First-principles data

Measurements on SrSnO3 (Pnma) find a volume of 13.13 Å³/atom (diffraction). Calculations on cubic SrSnO3 (Pm-3m) with DFT-r2SCAN yield a volume of 13.4 A^3/atom.

Calculations on La<sub>2</sub>Pd<sub>3</sub>Al<sub>2</sub> (No. 63) with DFT-r2SCAN yield a formation energy of -0.88 eV/atom.

With DFT-r2SCAN, we obtain for CeScS<sub>3</sub> (No. 63) a closest Sc–S contact distance of 2.51 Å and a closest Ce–S contact distance of 2.81 Å.

Calculations on HgH2F3 (P21/m) with r2SCAN+rVV10 yield a Re(ε) at 633 nm of 1.4 and an imaginary relative permittivity (2nk) at 633 nm of 0.11.

With DFT-r2SCAN, we obtain for L12 Mn<sub>3</sub>Rh (No. 221) a net spin moment of 0.97 μB per atom.

With r2SCAN+U, we obtain for Cu<sub>2</sub>NiTcO<sub>4</sub> (No. 2) a net spin moment of 0.00 μB per atom.

Calculations on Ag<sub>5</sub>In (No. 189) with AM05 yield a formation energy of -0.05 eV/atom.

Calculations on YSc<sub>2</sub>Sb (No. 63) with r2SCAN+rVV10 yield an electron occupation of the 5p subshell per antimony atom of 4.0 and an occupied Sb 5p band center relative to the Fermi level of -3.48 eV.

Calculations on N substituting for C (site 1 of 3) in Zr6C5O (C2/m) (1 in 20) with PET-OMAD-S (machine-learned potential) yield an energy of substitution of -2.14 eV.

With DFT-r2SCAN, we obtain for AuAlS<sub>2</sub> (No. 140) (lattice fixed to that of InAlS<sub>2</sub>) a lowest optical-branch frequency at the BZ center (negative for an imaginary mode) of -161.0 1/cm.

Calculations on Cs<sub>2</sub>Tb<sub>6</sub>N<sub>2</sub>Te<sub>7</sub> (No. 12) with r2SCAN and r2SCAN+rVV10 yield a highest polar LO phonon frequency of 591 1/cm.

With r2SCAN+rVV10, we obtain for BiSiSe<sub>3</sub> (No. 148) (absolute temperature 600 K) a phonon frequency at which cumulative κ<sub>lat</sub> reaches 50% of the total of 24 1/cm and a phonon frequency at which cumulative κ<sub>lat</sub> reaches 90% of the total of 69 1/cm.

Calculations on CsCuThSe<sub>3</sub> (No. 63) with r2SCAN+rVV10 yield a distance to the convex hull of 0.0 meV atom⁻¹, an atomisation energy per atom of 4.79 eV/atom, a crystallographic density D<sub>x</sub> of 6.11 g/cm³ and a formation energy per atom including spin-orbit coupling of -1.561 eV/atom.

Calculations on cristobalite-type PNO (No. 24) (uniaxial strain ε = -0.8% along [100]) with DFT-PBEsol yield a lowest optical-branch frequency at the BZ center (negative for an imaginary mode) of 218.2 1/cm, a mean electronic dielectric constant ε<sub>∞</sub> of 3.245 and a directionally averaged long-wavelength refractive index of 1.802.

With HSEsol, we obtain for perovskite lanthanum indium oxide a calculated lowest direct bandgap of 4.43 eV.

Calculations on the (101) surface of DyCoGa5 (P4/mmm) (ending in half a plane of Dy over Ga) with DFT-r2SCAN yield an outward relaxation of surface Dy atoms relative to the slab center of -0.07 Å.

Calculations on CuRhIrS<sub>4</sub> (No. 74) with DFT-r2SCAN yield an interband imaginary permittivity ε″ at 0.5 eV of 27, an interband imaginary permittivity ε″ at 0.75 eV of 13, an interband imaginary permittivity ε″ at 1 eV of 3.6, an interband imaginary permittivity ε″ at 1.25 eV of 3.6, an interband imaginary permittivity ε″ at 1.5 eV of 5.6 and an interband imaginary permittivity ε″ at 2 eV of 7.0.

Calculations on Ba<sub>3</sub>P<sub>4</sub> (No. 43) with HSE06 with spin–orbit coupling yield a σ/τ (undoped, 600 K) of 0.00012 ×10¹⁸ per Ω m s and a σ/τ (undoped, 900 K) of 0.0086 ×10¹⁸ per Ω m s.

With HSE06 with spin–orbit coupling, we obtain for electrons in the conduction band of La<sub>5</sub>AgSe<sub>8</sub> (No. 82) a Seebeck coefficient at 600 K and a carrier concentration of 1e+18 cm⁻³ of -538 uV/K, a Seebeck coefficient at 600 K and a carrier concentration of 1e+19 cm⁻³ of -342 uV/K, a Seebeck coefficient at 600 K and a carrier concentration of 1e+20 cm⁻³ of -165 uV/K and a Seebeck coefficient at 600 K and a carrier concentration of 1e+21 cm⁻³ of -84 uV/K.

With DFT-r2SCAN, we obtain for Ni4ZnIn (C2/m) an unscreened free-carrier plasma energy ħω_p of 5.01 eV, a minimum unscreened plasma energy over polarizations of 4.81 eV, an energy of the lowest plasmon mode of 13.63 eV, a plasmonic figure of merit −ε′/ε″ at 633 nm of 0.43, a solar absorptance of an opaque sample of 39 % and a luminous transmittance T<sub>lum</sub> for a 10 nm thin film of 35 %.

Calculations on Y<sub>2</sub>RhIr (No. 123) with DFT-r2SCAN yield a Re(ε) at 633 nm of -7.7 and an imaginary relative permittivity (2nk) at 633 nm of 9.9.

With DFT-r2SCAN, we obtain for SrRhCuGe<sub>2</sub> (No. 119) an interband imaginary permittivity ε″ at 0.5 eV of 57, an interband imaginary permittivity ε″ at 0.75 eV of 36, an interband imaginary permittivity ε″ at 1 eV of 16, an interband imaginary permittivity ε″ at 1.25 eV of 10, an interband imaginary permittivity ε″ at 1.5 eV of 9.4 and an interband imaginary permittivity ε″ at 2 eV of 5.4.

With DFT-r2SCAN, we obtain for Li<sub>2</sub>Y<sub>6</sub>N<sub>7</sub> (No. 148) a bulk modulus B<sub>0</sub> of 146 GPa.

Calculations on SrFe<sub>2</sub>O<sub>6</sub> (No. 162) with DFT-PBEsol (remark: not the ground state) yield a largest atomic spin magnetic moment of 2.266 μB.